Simulation summary

DFT (r2SCAN) gives NaMn₂SbS in P4mm, No. 99 a calculated electronic band gap of 0.73 eV.
DFT (r2SCAN) predicts that ScSi in I41/amd has a density of 3.36 g/cc, a ΔE vs. competing phases of 31 meV/atom, a crystal binding energy relative to isolated atoms of 5.19 eV per atom and a D(E_F) of 0.64 per eV per atom. In experiments on ScSi (CrB type, Cmcm), the density is 3.36 g/cm³.
r²SCAN+rVV10 predicts that LiCaBiTe in P4/nmm, No. 129 has a photon-energy span of the optically clear window above the lowest-lying plasmon mode of 0.00 eV, a width of the hyperbolic energy window of 1.71 eV, a C* of 27, a CIE L* of 60, a colour coordinate a* of 27 and a CIE 1976 colour parameter b* of 5.
DFT (r2SCAN) predicts that CuPa₂O₆ in Cmce, No. 64 has a density of 9.32 g/cc, a ΔE vs. competing phases of 8 meV/atom and a crystal binding energy relative to isolated atoms of 6.90 eV per atom.
MACE-MPA-0 (machine-learned potential) gives antifluorite Mg2Sn in Fm-3m (at 2 GPa) a V/N of 24.9 Å³ per atom. In the lab, Mg2Sn (Fm-3m) at ambient pressure shows a volume of 25.73 Å³/atom (diffraction).
r²SCAN+D4 predicts that (P₄H₄)(NH₃)₄ in I4̄, No. 82 has a V/N of 11.3 Å³ per atom.
DFT (r2SCAN) predicts that NaLiI₂ in Pmn2₁, No. 31 has a static dielectric constant ε_0 of 6.2.
r²SCAN+U predicts that BiMn₃Sb₅O₁₈ in P3, No. 143 has a formation enthalpy of -1.69 eV per atom.